| Formula | Space group | System | Method | Remark | Result | measured |
|---|---|---|---|---|---|---|
| Pt<sub>3</sub>Ni<sub>5</sub>(110) surface | P4/mmm, no. 123 | 3.8 Å film | PBEsol+DMFT | - | electronic heat capacity coefficient γ 142.56 mJ/(mol K²) | - |
| FeSbTe | Pmn21 | - | DFT-r2SCAN | - | energy above hull 80 meV/atom; cohesive energy 3.17 eV/atom; states at Fermi level 0.13 per eV per atom; unenhanced Sommerfeld coefficient 0.96 mJ/(mol K²); density 7.91 g/cm³; formation energy with spin-orbit coupling -0.004 eV/atom | FeSbTe (arsenopyrite type, P21/c): density 7.97 g/cm³ (298 K, X-ray density) |
| tristrontium uranate (Sr3UO6) | P2<sub>1</sub>/c, no. 14 | - | DFT-r2SCAN | - | vibrational entropy (50 K) 26 J/(mol K); vibrational entropy (100 K) 80 J/(mol K); vibrational entropy (200 K) 182 J/(mol K); vibrational entropy (298 K) 261 J/(mol K); vibrational entropy (600 K) 419 J/(mol K); vibrational entropy (1000 K) 543 J/(mol K) | - |
| La<sub>5</sub>Sb<sub>3</sub> | P6<sub>3</sub>/mcm, no. 193 | - | r2SCAN+rVV10 | - | energy above hull 12 meV/atom; cohesive energy 4.88 eV/atom; states at Fermi level 0.81 per eV per atom; unenhanced Sommerfeld coefficient 15.28 mJ/(mol K²); density 6.73 g/cm³; formation energy with spin-orbit coupling -1.190 eV/atom | formation enthalpy -853.7 kJ/mol (300 K, direct-reaction isoperibol calorimetry) |
| La<sub>2</sub>Ru<sub>3</sub>Ge<sub>5</sub> | Ibam, no. 72 | - | DFT-r2SCAN | - | energy above hull 14 meV/atom; cohesive energy 5.30 eV/atom; states at Fermi level 0.18 per eV per atom; unenhanced Sommerfeld coefficient 4.2 mJ/(mol K²); density 8.40 g/cm³ | - |
| Cs<sub>2</sub>PoI<sub>6</sub> | Fm-3m, no. 225 | - | r2SCAN+rVV10 | - | isochoric heat capacity (50 K) 170.1 J/(mol K); isochoric heat capacity (100 K) 206.1 J/(mol K); isochoric heat capacity (200 K) 219.6 J/(mol K); isochoric heat capacity (298 K) 222.3 J/(mol K); isochoric heat capacity (600 K) 224.1 J/(mol K); isochoric heat capacity (1000 K) 224.1 J/(mol K) | - |
| Rh(SO<sub>4</sub>)F | P-1, no. 2 | - | DFT-r2SCAN | - | vibrational entropy (50 K) 6.3 J/(mol K); vibrational entropy (100 K) 25.9 J/(mol K); vibrational entropy (200 K) 70.7 J/(mol K); vibrational entropy (298 K) 110.6 J/(mol K); vibrational entropy (600 K) 204.4 J/(mol K); vibrational entropy (1000 K) 285.6 J/(mol K) | - |
| SrYGa<sub>3</sub> | Cmcm, no. 63 | - | DFT-r2SCAN | - | energy above hull 32 meV/atom; cohesive energy 3.52 eV/atom; states at Fermi level 0.41 per eV per atom; unenhanced Sommerfeld coefficient 4.85 mJ/(mol K²); density 5.19 g/cm³ | - |
| LiLa<sub>4</sub>Mn<sub>3</sub>O<sub>12</sub> | P-1, no. 2 | - | r2SCAN+U | - | energy above hull 0.0 meV/atom; states at Fermi level 0.05 per eV per atom; unenhanced Sommerfeld coefficient 2.2 mJ/(mol K²); density 6.60 g/cm³ | - |
| Sc<sub>4</sub>ZrO | C2/c, no. 15 | - | DFT-r2SCAN | - | energy above hull 25 meV/atom; cohesive energy 5.16 eV/atom; states at Fermi level 0.92 per eV per atom; unenhanced Sommerfeld coefficient 12.96 mJ/(mol K²); density 3.99 g/cm³ | - |
| SrFe<sub>2</sub>Se<sub>6</sub> | P-31m, no. 162 | at 1.5 GPa | PBEsol+DMFT | doubtful: the cells may differ in a second way, such as a distortion that only some of them made, so their differences needn't come from the stated change | electronic heat capacity coefficient γ 33.039 mJ/(mol K²) | - |
| NiPtSi4 | P4/mmm | - | PBEsol+DMFT | - | electronic heat capacity coefficient γ 4.506 mJ/(mol K²) | - |